Zn4InGaO7 (0001) (P6_3/mmc), a half layer of GaO termination above O | r2SCAN | outward relaxation of surface O atoms relative to the slab center 0.60 angstrom | outward relaxation of surface Ga atoms relative to the slab center -0.13 angstrom
SrFeRhO6 (P312) | HSE06 | calculated band gap E_g 1.55 eV
CaSbAsO6 (P312) | r2SCAN | E_form -2.04 eV/atom
Sc4Ni2PdAg (R-3m) | r2SCAN | Sc-3d N(E_F) per eV per Sc atom 0.63 | Ni-3d N(E_F) per eV per Ni atom 0.44 | Pd-4d N(E_F) per eV per Pd atom 0.19 | Ag-4d N(E_F) per eV per Ag atom 0.059
potassium cadmium trichloride (KCdCl3) (Pnma) | r2SCAN+rVV10 | E_form -1.82 eV/atom [experiment: formation enthalpy = -844.7 kJ/mol, or -1.751 eV/atom (298 K, quoted from Glushko's handbook)]
zinc blende beryllium sulfide (F-43m), (110) plane strained biaxially by +1.5% | PBEsol | ΔE vs. the undeformed cell 3.940 meV atom⁻¹ | average in-plane stress (tensile positive) 3.189 GPa
Ca2ZnSi (Amm2) | r2SCAN | bulk modulus B_0 45 GPa
cubic yttrium oxide | SCAN | orientation-averaged shear modulus G 67.5 GPa | polycrystalline Young's modulus E 176 GPa | ν_iso 0.304 | elastic tensor component C11 224 GPa | elastic tensor component C12 112 GPa | elastic tensor component C13 112 GPa [experiment: shear modulus = 65 GPa, Young's modulus = 165 GPa (cubic, ceramic), Poisson's ratio = 0.3 (polycrystal, 99.99% dense, ultrasonic pulse-echo), C11 = 223.6 GPa (single crystal, 295 K, Brillouin spectroscopy), C12 = 112.4 GPa (single crystal, 295 K, Brillouin spectroscopy)]
CaZrO3 (Cmcm), at 600 K | r2SCAN | median phonon group velocity (heat-carrying modes, κ_max direction) 4.0 km s⁻¹ | κ-weighted median phonon lifetime for transport along the most conductive direction 0.95 ps
erbium chloride (ErCl3) (C2/m) | r2SCAN+rVV10 shifted to the HSE06 gap (remark: 4f levels left out) | direct absorption onset at α = 1 μm⁻¹ 6.41 eV | calculated absorption onset energy minus bandgap 0.36 eV | direct absorption onset at α = 10 μm⁻¹ 6.64 eV | optical absorption coefficient for vertical transitions at a wavelength of 589 nm 0.00 per μm | theoretical maximum power conversion efficiency of a 0.5 μm thick solar cell from direct absorption 0.0 %
zinc-blende GaP (F-43m), Te on P's site next to a vacancy of P | HSE06 (remark: Te_P–v_P can rearrange into a lower defect; v_P can rearrange into a lower defect) | association energy (positive if bound) for Fermi level at the valence band maximum -0.21 eV | association energy (positive if bound) for Fermi level in the middle of the gap 0.77 eV | association energy (positive if bound) for neutral pair from neutral constituents 2.08 eV
ordered Ge0.25Si0.75 (P-3m1) | HSE06 | calculated band gap E_g 0.58 eV